Within r²SCAN+rVV10, HoTe₃ in Cmcm, orthorhombic is found to have a colour parameter L* of 75, a CIELAB a* (+ red, − green) of 12, a colour coordinate b* of 25 and a CIELAB chroma C* of 27.
SiO₂ in Cc, monoclinic ((010)-plane biaxial strain: +1.6%) was studied in PBEsol (remark: without LO-TO splitting), where its ω_max(Γ) equals 1222 cm^-1. Experiment gives unstrained SiO2 (P42/mnm) a highest zone-centre phonon of 966.2 cm⁻¹ (Raman).
PtCu₂ in Cmcm, orthorhombic was studied in rev-vdW-DF2, where its average DOS within approximately ±0.2 eV of the Fermi level equals 0.357 states/eV per atom.
Within PBEsol, ScAlCO in P6₃mc, hexagonal (uniaxial strain ∥ [11̄00]: -1.6%) is found to have a minimum optical phonon frequency ω_min at the Γ point (imaginary modes negative) of 120.6 cm^-1, a mean phonon thermal conductivity κ_ph at a temperature of 300 K of 27.63 W/m-K, a basal-plane (⊥ c) lattice thermal conductivity at room temperature of 29.76 W/m-K, a c-axis κ_lat at room temperature of 23.36 W/m-K and an orientation-averaged phonon thermal conductivity at room temperature for isotopically pure material of 27.65 W/m-K.
chalcopyrite MgSiP₂ was studied in the Bethe-Salpeter equation for an X-ray absorption spectrum (on r²SCAN's bands), where its X-ray absorption cross section at the first maximum of the phosphorus K edge from the Bethe–Salpeter equation equals 0.23 Mb.
Within r²SCAN, SrCa₆O(PO₄)₄ in R3̄m, rhombohedral is found to have a dE_g/dP of 43.9 meV/GPa, a theoretical band gap volume deformation potential of -4.36 eV, a theoretical rate of change of the minimum vertical gap with the natural logarithm of volume of -4.33 eV and a B of 99.5 GPa.
Ca2SnPbAsP in P4mm (1 + 1 superlattice) was studied in mBEEF, where its V/N equals 27.6 Å³/atom.
Y₅S₄ in R3̄m, rhombohedral was studied in r²SCAN, where its C11 equals 133 GPa, its C12 equals 52.3 GPa, its C13 equals 65.3 GPa and its C33 equals 130 GPa.
Within r²SCAN+SOC, Zn₃In₂Te₆ in R3, rhombohedral (remark: The undoped crystal's own electrons and holes change the coefficient by 10 μV/K or more up to 10¹⁸ per cm³ at 900 K, and the second set's often at heavier doping and lower temperature too. Those values hang on the gap, and on giving electrons and holes the same relaxation time. r2SCAN usually makes a gap too narrow. HSE06 gives these bands a gap of 1.25 eV) is found to have an a-axis Seebeck coefficient α_a (undoped, T = 600 K) of -538 μV K⁻¹, an a-axis Seebeck coefficient α_a (undoped, T = 900 K) of -345 μV K⁻¹, a S_c (undoped, 600 K) of -207 μV K⁻¹ and a S_c (undoped, 900 K) of 43 μV K⁻¹.
Within r²SCAN+rVV10, Na₂S(110) grown on CdTe(110) is found to have a W_sep of 0.800 J/m2, a shortest distance across the interface of 2.60 Å and an interface dipole Δ of -1.57 eV.
Ta₃CrAl₂C₂ in P3m1, trigonal ((0001)-plane biaxial strain: +1%) was studied in PBEsol+DMFT, where its largest local d moment surviving at long times in the paramagnet equals 0.404 μ_B, its largest instantaneous d-shell magnetic moment equals 2.002 μ_B and its m*/m_band equals 1.191.
magnetoplumbite-type CaAl₁₂O₁₉(101̄2) surface (terminated by half a plane of Al, with AlO beneath) was studied in r²SCAN, where its surface relaxation Δz of the outer Al atoms (relative to the slab center, outward positive) equals -0.61 Å.